r2SCAN run on tetragonal Co₂Si₂Tb(116) slab [I4/mmm, tetragonal], spin-unpolarized finished: electron work function = 3.98 eV
r2SCAN+rVV10 with spin-orbit coupling run on hexagonal GaPt₂Ti [P6₃/mmc, hexagonal], element: Ga finished: electric field gradient V_zz at the Ga site = 11.49 10²¹ V/m², EFG asymmetry parameter η at Ga = 0.00, Ga-69 QCC = 47.53 MHz, ⁶⁹Ga NQR frequency = 23.76 MHz
PBEsol run on rock-salt NaCl [Fm-3m], at 8 GPa (remark: doubtful; without LO-TO splitting) finished: maximum zone-center phonon frequency (no LO-TO splitting) = 260 cm^-1; vs measured: NaCl (Fm-3m): highest zone-centre phonon 164 cm⁻¹ (film, far-infrared transmission)
r2SCAN run on δ-TiH2 [Fm-3m], -3% biaxial strain in the (001) plane finished: basal-plane ρλ = 16.28 10⁻¹⁶ Ω m², product of resistivity and electron mean free path along the c direction = 19.04 10⁻¹⁶ Ω m², average in-plane stress (tensile positive) = -0.983 GPa
PBE0 run on Li2ThF6 [P321] finished: cell volume per atom = 11.4 Å^3/atom
PBE run on tetragonal Cs₅HoTe₄ [I4₁/amd, tetragonal] finished: volumetric mass density = 3.63 g cm⁻³, energy relative to competing phases = 184 meV atom⁻¹
r2SCAN+rVV10 run on tetragonal Ag₂BiInTe₄ [I-42m, tetragonal] finished: lowest optical phonon frequency = 16 cm^-1, highest Γ-point phonon frequency including LO–TO splitting = 168 cm^-1
PBE run on Zr4Al3 [Cmmm], neutral Zr vacancy (8-fold site), 28-atom cell, Al-rich finished: formation energy E_f = 1.49 eV